Calculated properties

Q: What does M05 give for ordered LaBr₂I₀.₅Cl₀.₅ (space group Amm2) (shear strain of +3.6% between the [010] and [100] directions)?
A: The computed smallest valence-to-conduction band gap at the same k-point is 4.346 eV.

Task: estimate the HSE06 hybrid DFT result for a film, in (010) orientation, of Cu₂SnS₃ (around 11 Å in thickness, indices relative to the ordered structure's axes, outermost S exchanged for O).
Answer: computed smallest valence-to-conduction band gap at the same k-point 0.377 eV

Task: estimate the DFT (PBEsol) result for SnGe₂SeTe₂ (space group Cm) (+1.5% uniaxial deformation along [010], cell otherwise fixed).
Answer: computed smallest valence-to-conduction band gap at the same k-point 0.285 eV

Q: What does MVS give for ScOI (space group Pmmn)?
A: The computed smallest valence-to-conduction band gap at the same k-point is 2.713 eV.

Q: What does r²SCANh+SOC give for BaCaBeSb2 (space group Cmc21)?
A: The computed smallest valence-to-conduction band gap at the same k-point is 0.931 eV.

Task: estimate the GW (G₀W₀@PBE) result for ordered In₀.₅Ga₀.₂₅Al₀.₂₅P (space group P3m1).
Answer: computed smallest valence-to-conduction band gap at the same k-point 1.572 eV

Task: estimate the r²SCAN0 result for ScNbO₄ (space group I4₁/amd) (with the lattice vectors of ScVO₄).
Answer: computed smallest valence-to-conduction band gap at the same k-point 6.394 eV
Experiment gives unstrained ScNbO4 (monoclinic wolframite-type, P2/c) a band gap of 4.8 eV (powder, UV-vis diffuse reflectance).

Task: estimate the HSE06 hybrid DFT result for Hf₂TiGeO₈ (space group Cmm2).
Answer: computed smallest valence-to-conduction band gap at the same k-point 3.811 eV

Q: What does DD-PBE0 give for Na₂CaBr₄ (space group I4/mmm)?
A: The computed smallest valence-to-conduction band gap at the same k-point is 6.005 eV.

Q: What does HSE06 hybrid DFT give for MgZnTe2 (space group P-4m2) (-2.4% uniaxial strain along [001])?
A: The computed smallest valence-to-conduction band gap at the same k-point is 2.424 eV.

Task: estimate the HSEsol result for ordered SnPbS₀.₅Se₁.₅ (space group R3m) (remark: doubtful: the gap is so narrow that the bands may be crossed or inverted).
Answer: computed smallest valence-to-conduction band gap at the same k-point 0.069 eV

Q: What does HSE06 hybrid DFT give for Rb₂AuTlF₆ (space group Fm3̄m) (with the lattice vectors of Rb₂AgTlF₆) (remark: doubtful)?
A: The computed smallest valence-to-conduction band gap at the same k-point is 0.309 eV.